Simulation summary

LiLuF4 in I41/a by HSE06 hybrid DFT -> volume 11.6 Å³/atom
Pb₃GeTe₄ in Pm3̄m, #221 by r2SCAN+rVV10 -> volume 32.5 Å³/atom
MgScCu₂ in Fm3̄m, #225 by r2SCAN meta-GGA -> volume 16.0 Å³/atom
MgNbRuIn in F-43m by r2SCAN meta-GGA -> volume 16.9 Å³/atom
YOBr in R-3m by HSE06+D3 -> volume 21.1 Å³/atom
La₆FeNi₂ in P2₁/c, #14 by r2SCAN meta-GGA -> volume 28.8 Å³/atom
NiTi₂S₄ in C2/m, #12 by MACE-MPA-0 (machine-learned potential) -> volume 16.2 Å³/atom
CeYGa₂Br₂ in P3m1, #156 by r2SCAN+rVV10 -> volume 27.0 Å³/atom
GaTeH in P1 by vdW-DF-cx -> volume 26.9 Å³/atom
rhombohedral WS₂, -2.4% biaxial strain in the (0001) plane by rev-vdW-DF2 -> volume 17.4 Å³/atom [observed: unstrained WS2 (R3m): volume 17.74 Å³/atom (diffraction)]
CsAlBi4 in Pnma by r2SCAN+rVV10 -> volume 38.4 Å³/atom
CaLaAu₂ in Fm3̄m, #225 by r2SCAN meta-GGA -> volume 25.2 Å³/atom
CuTeF₆ in P1̄, #2 by r2SCAN+U -> volume 14.2 Å³/atom
Y₂Co₂Zn in P4/mbm, #127 by r2SCAN meta-GGA -> volume 19.0 Å³/atom
Hf2(CN2)F6 in I222 by r2SCANh -> volume 11.3 Å³/atom
Co6Sn5B2 in P-62m by r2SCAN meta-GGA -> volume 13.9 Å³/atom
InAlSe₂ in I4̄2d, #122, at 0.5 GPa by PET-OMAD-S (machine-learned potential) -> volume 26.1 Å³/atom
LaAg₂Al₂ in I4/mmm, #139, -1.5% biaxial strain in the (110) plane by DFT (PBEsol) -> volume 20.6 Å³/atom
Sm₄GaSbS₉ in Aea2, #41 by BLYP -> volume 25.0 Å³/atom [observed: volume 22.52 Å³/atom (293 K, diffraction)]
Cu2CdSiSeS3 in Cm by r2SCAN meta-GGA -> volume 19.9 Å³/atom
LaMg₁₀Ag₂ in Fmmm, #69 by r2SCAN meta-GGA -> volume 22.6 Å³/atom
Pr3Ta2N6 in I4/mmm by r2SCAN meta-GGA -> volume 14.9 Å³/atom
SrAu₂Sn₂ in P2₁/m, #11 by DFT (PBEsol) -> volume 24.6 Å³/atom
Rh₂TiTe₃ in P2₁/m, #11 by r2SCAN+rVV10 -> volume 23.9 Å³/atom